At the PET-OMAD-S (machine-learned potential) level, rutile-type magnesium dihydride (MgH2) shows a lowest optical phonon at the zone centre (negative if imaginary) of 177.3 cm⁻¹, a mean linear thermal expansion coefficient at 300 K of 6.846 10⁻⁶/K, a thermal expansion coefficient across the c axis at 300 K of 4.652 10⁻⁶/K, a thermal expansion coefficient along the c axis at 300 K of 11.23 10⁻⁶/K, a mean Grüneisen parameter at 300 K of 0.541 and a heat capacity at constant pressure at 300 K of 36.00 J/(mol K). Experiment gives it a heat capacity of 35.4 J/(mol K) (298.15 K, evaluated compilation).

At the self-consistent phonons (a learned potential corrected by r2SCAN, on DFT's structure as the potential relaxed it when warm) level, Cs<sub>2</sub>LaIO<sub>6</sub> (space group No. 225) (temperature: 300) shows a vibrational entropy at 300 K by SCPH in a potential corrected to r2SCAN of 247 J/(mol K) and a temperature from which it is stable by SCPH in a potential corrected to r2SCAN of 0.0 K.

According to PET-OMAD-S (machine-learned potential), TaRuCo<sub>2</sub> (space group No. 123) has a lowest optical phonon at the zone centre (negative if imaginary) of 146.2 cm⁻¹, a mean linear thermal expansion coefficient at 300 K of 5.297 10⁻⁶/K, a mean Grüneisen parameter at 300 K of 1.301, a heat capacity at constant pressure at 300 K of 93.56 J/(mol K) and an entropy at 298.15 K of 118.40 J/(mol K).

According to GGA-PBEsol, rocksalt lithium chloride (LiCl) (space group No. 225) has a mean linear thermal expansion coefficient at 300 K of 41.72 10⁻⁶/K, a mean Grüneisen parameter at 300 K of 1.874, a heat capacity at constant pressure at 300 K of 49.14 J/(mol K) and an entropy at 298.15 K of 57.82 J/(mol K). Experimentally, LiCl (Fm-3m) has a linear thermal expansion coefficient of 44.76 10⁻⁶/K (cubic, X-ray lattice constants), a Grüneisen parameter of 1.821 (rock salt, 295 K), a heat capacity of 48 J/(mol K) (298.15 K, evaluated compilation) and a standard entropy of 59.33 J/(mol K) (298.15 K).

According to r2SCAN, harmonic, at constant volume, cubic perovskite CaNiH<sub>3</sub> has a harmonic heat capacity at 298 K by r2SCAN of 63.5 J/(mol K).

At the r2SCAN+rVV10, harmonic level, Tl<sub>2</sub>MgBr<sub>2</sub>Cl<sub>2</sub> (space group No. 139) shows a ratio of the lowest phonon gap's upper edge to its lower (1 if there is no gap) by r2SCAN of 1, a zero-point energy by r2SCAN of 20.8 meV per atom and a vibrational entropy at 298 K by r2SCAN of 336.0 J/(mol K).

At the GGA-PBEsol level, Zr<sub>2</sub>TaC<sub>2</sub>N (space group No. 164) shows a lowest optical phonon at the zone centre (negative if imaginary) of 134.4 cm⁻¹, a mean linear thermal expansion coefficient at 300 K of 5.438 10⁻⁶/K, a thermal expansion coefficient across the c axis at 300 K of 4.882 10⁻⁶/K, a thermal expansion coefficient along the c axis at 300 K of 6.551 10⁻⁶/K, a mean Grüneisen parameter at 300 K of 1.710 and a heat capacity at constant pressure at 300 K of 114.96 J/(mol K).

According to PBEsol, harmonic, HfGe (space group No. 63) (element: Ge) has a ratio of the lowest phonon gap's upper edge to its lower (1 if there is no gap) by PBEsol of 1.06, a zero-point energy by PBEsol of 28.6 meV per atom, a vibrational entropy at 298 K by PBEsol of 71.4 J/(mol K), a mean frequency of Ge's vibrations by PBEsol of 193 cm⁻¹, a mean force constant of Ge by PBEsol of 172 N/m and a root-mean-square displacement of Ge along one axis at 0 K by PBEsol of 0.0377 Å.